## AlB2-type VB2 [P6/mmm]
PBEsol results
atomic volume: 7.7 Å³/atom
experimental value: volume 7.93 Å³/atom (295 K, diffraction)

## D022 TaAl3
PBE results
atomic volume: 16.0 Å³/atom
experimental value: volume 15.75 Å³/atom (293 K, diffraction)

## LiHg2Sn [P4/mmm]
r2SCAN results
atomic volume: 22.0 Å³/atom

## orthorhombic MnTi2O5 [Cmcm]
PBE results
atomic volume: 11.9 Å³/atom

## monoclinic LiTi2O3(OH)3 [Cm]
r2SCAN results
atomic volume: 9.3 Å³/atom

## zinc-blende GaP [F-43m]
PBEsol results
atomic volume: 20.1 Å³/atom
experimental value: volume 20.24 Å³/atom (diffraction)

## skippenite (Bi2TeSe2) [R-3m]
HSE06+D3 results
atomic volume: 28.9 Å³/atom
experimental value: volume 29.43 Å³/atom (diffraction)

## NaLi3(SO4)2 [P-1]
HSE06 results
atomic volume: 12.2 Å³/atom